Simulation summary

NaInSe2 (#166), -3.6% biaxial strain in the (0001) plane / PBEsol on HSE06 bands + spin-orbit coupling / electron mobility (directional average, 300 K): 96.24 cm2/V·s / average electron mobility in the strained plane at 300 K: 103.3 cm2/V·s / electron drift mobility at 300 K, perpendicular to the strain plane: 82.11 cm2/V·s / μh (300 K, directional average): 20.41 cm2/V·s / mean μp within the strained plane at T = 300 K: 28.63 cm2/V·s / p-type carrier mobility at 300 K, perpendicular to the plane of applied strain: 3.962 cm2/V·s
AlBN2 (#156), -2.25% uniaxial strain along [1-100] / PBEsol on HSE06 bands + spin-orbit coupling / electron mobility (directional average, 300 K): 132.3 cm2/V·s / electron mobility along the stress direction at 300 K: 100.2 cm2/V·s / average electron mobility perpendicular to the stress at 300 K: 148.4 cm2/V·s / μh (300 K, directional average): 28.14 cm2/V·s / hole mobility along the stress direction at 300 K: 51.48 cm2/V·s / mean hole mobility transverse to the applied stress at 300 K: 16.46 cm2/V·s
zinc-blende BP (F-43m), +2.25% shear strain between [110] and [001] / PBEsol on HSE06 bands + spin-orbit coupling / electron mobility (directional average, 300 K): 928.2 cm2/V·s / μh (300 K, directional average): 2667 cm2/V·s [measured: unstrained BP (F-43m): electron mobility 40 cm²/(V s) (300 K), hole mobility 500 cm²/(V s) (300 K, drift mobility, purest material)]
ordered Mg0.5Zn0.5O (#123), +1.5% shear strain between [001] and [100] / PBEsol on HSE06 bands + spin-orbit coupling / electron mobility (directional average, 300 K): 314.9 cm2/V·s
antifluorite dipotassium selenide (#225), at 3 GPa / PBEsol on HSE06 bands + spin-orbit coupling / electron mobility (directional average, 300 K): 74.47 cm2/V·s
wurtzite zinc monoselenide / PBEsol on HSE06 bands + spin-orbit coupling / electron mobility (directional average, 300 K): 783.7 cm2/V·s / basal-plane electron mobility at 300 K: 765.0 cm2/V·s / c-axis electron mobility μn (300 K): 821.3 cm2/V·s / μh (300 K, directional average): 70.69 cm2/V·s / hole drift mobility μp (⊥ c, T = 300 K): 83.00 cm2/V·s / mobility of holes in the c direction at 300 K: 46.09 cm2/V·s [measured: ZnSe (F-43m): electron mobility 0.053 m²/(V s) (300 K), electron mobility 600 cm²/(V s) (295 K), hole mobility 28 cm²/(V s) (300 K, undoped), hole mobility 28 cm²/(V s) (298 K); ZnSe (phase not stated): hole mobility 28 cm²/(V s) (300 K, zincblende and wurtzite not distinguished)]
ordered ZnS0.5Te0.5 (#156), -2% biaxial strain in the (0001) plane / PBEsol on HSE06 bands + spin-orbit coupling / electron mobility (directional average, 300 K): 475.3 cm2/V·s / average electron mobility in the strained plane at 300 K: 444.7 cm2/V·s / electron drift mobility at 300 K, perpendicular to the strain plane: 536.4 cm2/V·s / μh (300 K, directional average): 172.3 cm2/V·s / mean μp within the strained plane at T = 300 K: 243.6 cm2/V·s / p-type carrier mobility at 300 K, perpendicular to the plane of applied strain: 29.80 cm2/V·s
zincblende beryllium monosulfide (#216) / PBEsol on HSE06 bands + spin-orbit coupling / electron mobility (directional average, 300 K): 571.3 cm2/V·s / μh (300 K, directional average): 152.3 cm2/V·s